## Sc4Ga3Sn [Pmm2, orthorhombic]
r2SCAN results
V/N: 21 A^3/atom

## trirutile Ta2VO6
r²SCAN+U results
V/N: 12 A^3/atom
experimental value: volume 11.05 Å³/atom (diffraction)